Simulation summary

SrTlSn (P6_3mc) was studied in a learned potential, harmonic, at constant volume, on a structure that the potential relaxed and DFT didn't, where its harmonic vibrational heat capacity at T = 298 K using a machine-learning force field (MLFF) equals 73.5 J/(mol K).
MoMnP (P-62m) was studied in PBEsol, quasi-harmonic to first order, at constant pressure, with the electrons' part, if any, where its molar heat capacity C_p at 300 K using the PBEsol functional equals 68.1 J/(mol K).
Within PET-OMAD-S (machine-learned potential), Si2P2O (Cmc2_1) is found to have a lowest zone-center optical phonon frequency (negative if imaginary) of 102.8 1/cm, a mean linear thermal expansivity at 300 K of -1.874 10⁻⁶/K, a Grüneisen parameter at 300 K of -0.074, a heat capacity at constant pressure (300 K) of 94.90 J/(mol K) and a S_298.15 of 96.15 J/(mol K).
When KCl (Fm-3m) is measured, the linear thermal expansion coefficient is 37 10⁻⁶/K (300 K), the Grüneisen parameter is 1.383 (rock salt, single crystal, 297 K, resonance), the heat capacity is 12.31 cal/(mol K) (298 K) and the standard entropy is 83 J/(mol K) (298 K). Within PET-OMAD-S (machine-learned potential), sylvite (KCl) is found to have a mean linear thermal expansivity at 300 K of 39.91 10⁻⁶/K, a Grüneisen parameter at 300 K of 1.623, a heat capacity at constant pressure (300 K) of 51.46 J/(mol K) and a S_298.15 of 84.16 J/(mol K).
Within PET-OMAD, anharmonic (SCPH), at 300 K (on a structure that the potential relaxed and DFT didn't), PbBrCl (Pmn2_1) (temperature: 300) is found to have a MLIP-based SCPH volume V at T = 300 K of 31.41 Å3/atom and a lattice vibrational entropy at T = 300 K (SCPH, ML force field) of 147.9 J/(mol K).
Within PET-OMAD, harmonic, on a structure that the potential relaxed and DFT didn't, Ba3SnO (P6_3/m) (element: Ba) is found to have an upper-to-lower edge frequency ratio of the lowest phonon band gap (machine-learning potential, 1 if no gap) of 1.06, an E_ZP (ML potential) of 19.7 meV/atom, a vibrational entropy at 298 K from a machine-learning potential of 239.5 J/(mol K), a barium phonon band centre from a machine-learned interatomic potential of 72 1/cm and a mean force constant ⟨F⟩ of barium calculated with a machine-learning interatomic potential of 50 N/m.
Within PBEsol, quasi-harmonic to first order, at constant pressure, with the electrons' part, if any, NaLiS (P4/nmm) is found to have a molar heat capacity C_p at 300 K using the PBEsol functional of 69.0 J/(mol K).
When PbSe (Fm-3m) at ambient pressure is measured, the linear thermal expansion coefficient is 19.4 10⁻⁶/K (295 K), the heat capacity is 12.003 cal/(mol K) (298 K) and the standard entropy is 102.5 J/(mol K) (298 K). When PbSe (NaCl type, Fm-3m) at ambient pressure is measured, the Grüneisen parameter is 1.65. rock-salt PbSe (Fm-3m) (at 2 GPa) was studied in DFT-PBEsol, where its mean linear thermal expansivity at 300 K equals 14.17 10⁻⁶/K, its Grüneisen parameter at 300 K equals 1.796, its heat capacity at constant pressure (300 K) equals 50.12 J/(mol K) and its S_298.15 equals 97.22 J/(mol K).
K2Pb2Ge2O9 (Cmcm) was studied in r2SCAN, harmonic, at constant volume, where its isochoric heat capacity at 298 K from r2SCAN harmonic lattice dynamics equals 296 J/(mol K).
Zr2CS (R3m) was studied in PET-MAD, harmonic (on a structure that the potential relaxed and DFT didn't), where its upper-to-lower edge frequency ratio of the lowest phonon band gap (machine-learning potential, 1 if no gap) equals 1.48, its E_ZP (ML potential) equals 53.5 meV/atom, its vibrational entropy at 298 K from a machine-learning potential equals 88.4 J/(mol K) and its harmonic vibrational heat capacity at T = 298 K using a machine-learning force field (MLFF) equals 83.6 J/(mol K).
As measured, SrPd2P2 (I4/mmm) has a Sommerfeld coefficient of 6.15 mJ/(mol K²) (by low-temperature heat capacity, on a single crystal). Within PBEsol with the coupling to phonons, SrPd2P2 (I4/mmm) is found to have a γ of 6.27 mJ/(mol K²).
Within DFT-PBEsol, Ir3Pd (Pm-3m) is found to have a mean linear thermal expansivity at 300 K of 7.363 10⁻⁶/K, a Grüneisen parameter at 300 K of 2.561, a heat capacity at constant pressure (300 K) of 101.52 J/(mol K) and a S_298.15 of 146.60 J/(mol K).